Ba-Au-Bi compound BaAuBi (P6₃/mmc, hexagonal) by r²SCAN+rVV10 -> Ba 5p orbital occupancy per atom 6.0, centroid of the occupied Ba 5p PDOS (EF = 0) -14.12 eV, Au 5d orbital occupancy per atom 9.8, centroid of the occupied Au 5d PDOS (EF = 0) -4.70 eV, Bi 6s orbital occupancy per atom 1.8, centroid of the occupied Bi 6s PDOS (EF = 0) -11.18 eV
film of InS (100) (Pnnm) on LaAlO₃ (110) (Pm-3m) by r²SCAN+rVV10 with HSE06 band edges -> valence-band edge of InS above that of LaAlO₃ 0.41 eV, conduction-band edge of InS above that of LaAlO₃ -2.57 eV
CaAgP (calcium silver phosphide) (P-62m, hexagonal), free holes by HSE06 + SOC -> peak relaxation-time-normalized power factor at 300 K 2.4 ×10¹⁰ W/(m K² s), peak relaxation-time-normalized power factor at 600 K 6.1 ×10¹⁰ W/(m K² s), peak relaxation-time-normalized power factor at 900 K 11 ×10¹⁰ W/(m K² s)
CsPbF₃ (100) (Pm-3m) covered by YN (100) (Fm-3m) by r²SCAN+rVV10 -> work per unit area to separate the interface into two free surfaces 1.07 J m-2, shortest distance across the interface 2.30 angstrom, interface dipole -0.321 eV
Y-Ru-Al compound Y₂RuAl (Fm-3m, cubic) by r2SCAN meta-GGA -> magnetization M 0.00 μB per atom
CsScTe₂ (cesium scandium telluride) (R-3m, rhombohedral) by r²SCAN+rVV10 -> hydrostatic pressure coefficient of the energy gap -81.0 meV/GPa, calculated bandgap volume deformation potential αV 2.71 eV, calculated hydrostatic deformation potential of the lowest direct gap (dE/d ln V) 1.51 eV, K 33.5 GPa
CuInP₂Se₆ (P-31c, trigonal) by r²SCAN+rVV10 -> Se 4p orbital occupancy per atom 4.4, selenium 4p band centre (filled states only, valence band top at zero) -3.39 eV
Zn2SnGeN4 (Pmn21), holes by HSE06 + SOC -> peak thermoelectric power factor per relaxation time at 300 K for a thermopower magnitude of 100 μV/K or more 5.7 ×10¹⁰ W/(m K² s)
AgSn₂As₃ (silver tin arsenide) (Cc, monoclinic) by r²SCAN+rVV10 -> Ag-4d N(EF) per eV per Ag atom 0.007, Sn-5s N(EF) per eV per Sn atom 0.004, Sn-5p N(EF) per eV per Sn atom 0.005, As-4s N(EF) per eV per As atom 0.002, As-4p N(EF) per eV per As atom 0.018
Au-In-Sn compound AuInSn₂ (P4mm, tetragonal) by r2SCAN meta-GGA -> basal-plane ρλ 7.785 10⁻¹⁶ Ω m², out-of-plane (c-axis) ρλ product 10.31 10⁻¹⁶ Ω m²
Nd2CuO4-type La₂PdO₄ by r2SCAN meta-GGA -> perceptual lightness L* 44, CIELAB red-green coordinate a* -1, colour coordinate b* -6, CIELAB chroma C* 6
IrPtP (P21/c) by r2SCAN meta-GGA -> average Ir Bader charge -0.11 e, average Pt Bader charge -0.27 e, average P Bader charge 0.38 e
Zr₂SSe₂Te (Pm, monoclinic) by r²SCAN+D3(BJ) (remark: doubtful: the gap is so narrow that the bands may be crossed or inverted) -> calculated band gap 0.02 eV
Rb4FeTeCl12 (P4/mmm) by r²SCAN+U+rVV10 -> average volume per atom 27.4 Å³/atom
AcAlV₂O₈ (actinium aluminum vanadium oxide) (P-3m1, trigonal) by r2SCAN meta-GGA -> electron DOS mass mde 15 mₑ, conduction band effective density of states Nc at 300 K 1.5e+21 per cm³, energy difference between the first and second conduction bands 0.00 eV, effective mass of holes 2.1 mₑ, effective hole mass for density of states calculations 3.5 mₑ, effective density of states in the valence band at 300 K 1.7e+20 per cm³
ZrSnF6 (P2/c), Dy on Sn's site, in the growth that favours it most by r²SCAN+rVV10 with HSE06 band edges -> charge-state +1 formation energy (EF at the VB maximum) -1.56 eV, charge-state 0 formation energy (EF at the VB maximum) 2.02 eV, charge-state -1 formation energy (EF at the VB maximum) 6.12 eV
MgI₂/WTeS van der Waals heterostructure by r²SCAN+rVV10 with HSE06 band edges -> conduction-band edge of MgI₂ above that of WTeS 1.87 eV
ordered Si₀.₅Ge₀.₅O₂ (P1, triclinic) by WC -> calculated band gap 4.37 eV
film of TiAlN₂ (001) (P4/mmm) [rock salt (100)] on LuTaO₄ (010) (P2/c) by r²SCAN+rVV10 with HSE06 band edges (remark: this method failed a lab check: a barrier's change between two metals on one substrate) -> Schottky barrier to the conduction band 1.05 eV, Schottky barrier to the valence band 4.65 eV
WBr₃Cl (P-1, triclinic) by r²SCAN+U+rVV10 -> E_hull 35 meV atom⁻¹, mass density 5.40 g/cc
Hf-Zr-Au-Ga compound HfZrAu₂Ga₂ (P-6m2, hexagonal) by r2SCAN meta-GGA -> plasma energy ħω_p 2.47 eV, root mean square (RMS) electron velocity on the Fermi surface 3.57 ×10⁵ m/s, figure of merit ρ0λ 36.9 ×10⁻¹⁶ Ω m², minimum plasma energy ħω_p 2.12 eV, ωp,max 2.63 eV, resistivity–mean free path product along the best axis 33.8 ×10⁻¹⁶ Ω m²
Ta3Au2Se (P4/nmm) by r²SCAN+rVV10 -> average volume per atom 18.1 Å³/atom
Ba₂NiO₄ (barium nickel oxide) (I4/mmm, tetragonal) by r2SCAN meta-GGA -> mean-field transition temperature TMF 534 K, Curie–Weiss θ 534 K, spin-wave bandwidth 735 meV
Sc-Hf-Fe compound ScHf₅Fe₄ (P4/mmm, tetragonal) by r2SCAN meta-GGA -> plasma energy ħω_p 2.63 eV, root mean square (RMS) electron velocity on the Fermi surface 3.57 ×10⁵ m/s, figure of merit ρ0λ 28.9 ×10⁻¹⁶ Ω m², minimum plasma energy ħω_p 1.49 eV, ωp,max 3.04 eV, resistivity–mean free path product along the best axis 21.9 ×10⁻¹⁶ Ω m²
Ca-Pd-Bi compound CaPd₁₅Bi₄ (P4/mmm, tetragonal) by r2SCAN meta-GGA -> interband contribution to ε2 at 0.5 eV 85, interband contribution to ε2 at 0.75 eV 45, interband contribution to ε2 at 1 eV 35, interband contribution to ε2 at 1.25 eV 29, interband contribution to ε2 at 1.5 eV 28, interband contribution to ε2 at 2 eV 34
TaWN₂ (tantalum tungsten nitride) (Imm2, orthorhombic) by MACE-MPA-0 (machine-learned potential) -> average volume per atom 10.3 Å³/atom
KSbTe₂ (R3m, rhombohedral) by HSE06 hybrid DFT -> E_form -0.56 eV/atom
triphylite (LiFePO₄) by optB86b-vdW -> average volume per atom 10.3 Å³/atom; vs experimental value: volume 10.40 Å³/atom (293 K, diffraction)
ordered InP₀.₅As₀.₅ (P-6m2, hexagonal), (11-20) surface plane, slab thickness = 9.7 Å by PBEsol+D3(BJ) (remark: doubtful) -> density of states within about 0.2 eV of the Fermi energy 0.417 states/eV per atom
ordered TiGe₀.₇₅Si₀.₂₅ (P2₁/m, monoclinic) by r2SCAN meta-GGA -> Ge–Si nearest-neighbor distance 2.48 angstrom, nearest-neighbour Ge–Ge distance 2.55 angstrom, Ti–Ge nearest-neighbor distance 2.55 angstrom, Ti–Si nearest-neighbor distance 2.56 angstrom
SrCaAl₂Si₂N₆ (P1, triclinic) by r2SCAN meta-GGA -> refractive index n for polarisation along θ = 30° from z, φ = 80° from x 2.088, refractive index n for polarisation along θ = 85° from z, φ = 180° from x 2.114, refractive index n for polarisation along θ = 60° from z, φ = −87° from x 2.148
BiCuOSe (P4/nmm, tetragonal) by HSE06+D3 -> bulk modulus K 100 GPa; vs experimental value: bulk modulus 83 GPa (powder, synchrotron XRD in diamond anvil cell)